Calculations on Mn5P4 (I4/m) with DFT-r2SCAN yield a Mn 3d partial density of states at the Fermi level per eV per Mn atom of 0.72 and a P 3p partial density of states at the Fermi level per eV per P atom of 0.27.

Calculations on Ag5As (Cmmm) with DFT-r2SCAN yield an interband part of Im ε(ω) at a photon energy of 3 eV of 7.9 and an interband part of Im ε(ω) at a photon energy of 5 eV of 5.0.

With DFT-r2SCAN, we obtain for Gd2Hf2O5S2 (I4/mmm) (at 300 K) a frequency ω at which the normalized cumulative κL reaches 50% of 56 cm^-1 and a frequency ω at which the normalized cumulative κL reaches 90% of 187 cm^-1.

Calculations on Al4Bi2O9 (Pbam) with r2SCAN+rVV10 yield a bulk modulus of 127 GPa. In experiments on it, the bulk modulus is 122 GPa (synchrotron powder XRD in diamond anvil cell).

Calculations on Cs8Au5At (I-4) with DFT-r2SCAN yield an electronic density of states at the Fermi level N(EF) of 0.85 per eV per atom.

With DFT-r2SCAN, we obtain for wurtzite LiBr (P63mc) an optical dielectric constant of 2.65, an ionic dielectric constant of 1.99, a real part of the refractive index of 1.63, a n_max − n_min of 0.009, a below-gap reflectance of 0.057 and an electronic polarisability of 4.25 Å³ per formula unit. Measurements on LiBr (Fm-3m) find an electronic permittivity of 3.17 and a refractive index of 1.784 (at 589.3 nm).

With LAK, we obtain for B1 aluminium nitride (remark: doubtful: it includes the strain energy of another functional's geometry) an E_f of -1.40 eV/atom. Measurements on AlN (P63mc) find a formation enthalpy of -318 kJ/mol (298.15 K).

Calculations on Ba6O8Zr (Fm-3m) with DFT-HSE06 yield a V/N of 20.7 Å³/atom.

Calculations on In8RhU2 (P4/mmm) with HISS (remark: not the ground state) yield an average DOS within approximately ±0.4 eV of the Fermi level of 0.290 states/eV per atom, a spin polarization near the Fermi level of -7.41 % and a maximum site-projected spin moment of 2.666 Bohr magnetons. In the lab, it shows an ordered moment of 1.7 μB (single crystal, for U, single-crystal neutron diffraction).

With r2SCAN+rVV10 with HSE06 band edges, we obtain for the point defect Al_Te in tellurium(IV) oxide (C2/c) (in the growth limit that most favours this defect) (remark: further charges may be stable) an E_form at the VBM (q = 0) of 3.98 eV and an E_form at the VBM (q = -1) of 4.33 eV.

With DFT-r2SCAN, we obtain for ZrNbCu2Ge4 (P4mm) an electronic density of states at the Fermi level N(EF) of 0.18 per eV per atom.

With HSE06+BSE, we obtain for Zn2SiO4 (Cmc21) a refractive index at λ = 589 nm from the Bethe–Salpeter equation of 1.967. Experimentally, Zn2SiO4 (willemite) has a refractive index of 1.691 (natural mineral).

With DFT-r2SCAN, we obtain for the (110) facet of Ba2FeN2Ni2 (Cmce) (terminated by BaNi over N) a half the trace of the surface stress tensor (tensile positive) of 0.6 N/m.

With DFT-r2SCAN, we obtain for Cu2Fe2O5Se2Sr3 (I4/mmm) an electric field gradient Vzz at Cu of -0.45 ×10²¹ V/m², an asymmetry parameter of the electric field gradient at Cu of 0.01, a modulus of the copper nuclear quadrupole coupling e²Qq/h of 2.38 MHz, a highest Cu NQR frequency of 1.19 MHz, an electric field gradient Vzz at Fe of 5.00 ×10²¹ V/m² and an asymmetry parameter of the electric field gradient at Fe of 0.00.

Calculations on La4CS3 (P2/c) with DFT-r2SCAN yield a L* value of 50, an a* value of 0.00, a CIELAB b* of 0.00 and a CIELAB chroma C* of 0.00.

With DFT-r2SCAN, we obtain for GaNi9Zr2 (P4/mmm) a magnetic moment of 0.04 μ_B/atom.

With DFT-r2SCAN, we obtain for strontium sulphate (I41/a) a VB1–VB2 splitting of 0.12 eV.

With DFT-r2SCAN, we obtain for NOSn6 (R-3) a mass per unit volume of 7.132 g/cm^3, a ⟨dNN⟩ of 2.438 angstrom, a cell length a of 5.778 angstrom, a cell parameter along the c axis of 17.93 angstrom and an average distance from the Sn site to its 2 nearest neighbors of 2.459 angstrom.

With DFT-r2SCAN, we obtain for Ca4Rh3 (C2/c) an electronic density of states at the Fermi level N(EF) of 0.66 per eV per atom.

With DFT-r2SCAN, we obtain for IrRh7 (Fm-3m) a magnetic moment of 0.00 μ_B/atom.

With DFT-r2SCAN, we obtain for Au6CaCu6 (Immm) a Ca 3d partial density of states at the Fermi level per eV per Ca atom of 0.23, a Cu 3d partial density of states at the Fermi level per eV per Cu atom of 0.10 and an Au 5d partial density of states at the Fermi level per eV per Au atom of 0.072.

With DFT-r2SCAN, we obtain for Au2BaZn3 (P6/mmm) an interband part of Im ε(ω) at a photon energy of 0.5 eV of 135, an interband part of Im ε(ω) at a photon energy of 0.75 eV of 67, an interband part of Im ε(ω) at a photon energy of 1 eV of 41, an interband part of Im ε(ω) at a photon energy of 1.25 eV of 24, an interband part of Im ε(ω) at a photon energy of 1.5 eV of 21 and an interband part of Im ε(ω) at a photon energy of 2 eV of 12.

With DFT-r2SCAN, we obtain for LaHf2F11 (Ibam) an electron effective mass along c of 23 mₑ, an effective electron mass in the b direction of 30 mₑ and an effective electron mass in the a direction of 46 mₑ.

With DFT-r2SCAN, we obtain for BaSrGa2 (P4/mmm) a Ba 5d partial density of states at the Fermi level per eV per Ba atom of 0.41, a Sr 4d partial density of states at the Fermi level per eV per Sr atom of 0.36, a Ga 4s partial density of states at the Fermi level per eV per Ga atom of 0.045 and a Ga 4p partial density of states at the Fermi level per eV per Ga atom of 0.59.